The ionization energy of cadmium (Cd) is 8.99 eV.

The measured ionization energy of uranium (U) is 6.19 eV.